Computed values

PET-MAD-S 1.6 (machine-learned potential) predicts that the aluminum nitride AlN (+0.5% biaxial strain in the (10-10) plane) has a volume of 10.5 Å³ per atom. When unstrained AlN (P63mc) is measured, the volume is 10.43 Å³/atom (diffraction).
r²SCAN gives BeSiN₂ [Cc, #9] a density of 2.90 g/cm³ and a cohesive energy of 5.76 eV/atom. As measured, BeSiN2 (wurtzite, P63mc) has a density of 3.24 g/cm³ (X-ray density).